First-principles data

| compound | symmetry | case | theory | remark | result | observed |
|---|---|---|---|---|---|---|
| GeO2N | Pm | - | r²SCAN+rVV10 | - | n(Ge 4s) per atom summed over filled states 0.5; band center ε_4s − E_VBM of occupied Ge states -7.32 eV; n(Ge 4p) per atom summed over filled states 1.0; band center ε_4p − E_VBM of occupied Ge states -4.05 eV; n(O 2p) per atom summed over filled states 5.0; band center ε_2p − E_VBM of occupied O states -2.23 eV | - |
| TaIr on O-terminated diamond(111) | - | - | r²SCAN with HSE06 band edges | this method failed its lab check | electron Schottky barrier 3.90 eV; hole Schottky barrier 1.39 eV | - |
| Ge₄Ir₂LaSr | Amm2, no. 38 | - | optB88-vdW | - | DOS within ~0.2 eV of E_F 0.491 states/eV per atom | - |
| SSeW | R3m, no. 160 | at 4 GPa | r²SCAN+rVV10 | - | computed bandgap 0.86 eV | SSeW (R3m): optical gap = 1.77 eV (film, 1 layer, 295 K, micro-photoluminescence peak) |